r2SCAN run on DyZnGa in #194 (remark: metallic, and in good metals electrons carry most of the heat) finished: K/μ = 1.29, speed of sound (longitudinal) = 4.49 km/s, speed of sound (transverse waves) = 2.77 km/s, Debye velocity = 3.06 km/s, θ_D = 336 K, minimum phonon thermal conductivity = 0.76 W/mK
r2SCAN run on BaAgScF6 in #163 finished: K/μ = 4.00, speed of sound (longitudinal) = 4.02 km/s, speed of sound (transverse waves) = 1.74 km/s, Debye velocity = 1.97 km/s, θ_D = 223 K, minimum phonon thermal conductivity = 0.61 W/mK
r2SCAN+U run on SrMoO3 (strontium molybdate(IV)) in #11 finished: K/μ = 2.33, speed of sound (longitudinal) = 6.81 km/s, speed of sound (transverse waves) = 3.56 km/s, Debye velocity = 3.98 km/s, θ_D = 506 K, minimum phonon thermal conductivity = 1.4 W/mK [observed: SrMoO3 (Pm-3m): Debye temperature = 510 K (polycrystal, 89% dense, from elastic constants, ultrasonic pulse-echo sound speeds)]
r2SCAN run on Cd3SiO5 in P4/nmm finished: K/μ = 3.13, speed of sound (longitudinal) = 5.60 km/s, speed of sound (transverse waves) = 2.65 km/s, Debye velocity = 2.99 km/s, θ_D = 379 K, minimum phonon thermal conductivity = 1.1 W/mK
r2SCAN run on ScRhAl in #74 (remark: metallic, and in good metals electrons carry most of the heat) finished: K/μ = 2.11, speed of sound (longitudinal) = 6.25 km/s, speed of sound (transverse waves) = 3.37 km/s, Debye velocity = 3.76 km/s, θ_D = 439 K, minimum phonon thermal conductivity = 1.1 W/mK
r2SCAN+rVV10 run on beta-hafnium nitride iodide finished: K/μ = 1.94, speed of sound (longitudinal) = 3.27 km/s, speed of sound (transverse waves) = 1.81 km/s, Debye velocity = 2.02 km/s, θ_D = 219 K, minimum phonon thermal conductivity = 0.51 W/mK
r2SCAN run on MgZnSnO4 in Imma finished: K/μ = 2.06, speed of sound (longitudinal) = 6.74 km/s, speed of sound (transverse waves) = 3.66 km/s, Debye velocity = 4.08 km/s, θ_D = 539 K, minimum phonon thermal conductivity = 1.5 W/mK
r2SCAN run on Na2Cd(SO4)2 in C2/c finished: K/μ = 1.87, speed of sound (longitudinal) = 4.77 km/s, speed of sound (transverse waves) = 2.66 km/s, Debye velocity = 2.96 km/s, θ_D = 381 K, minimum phonon thermal conductivity = 1.0 W/mK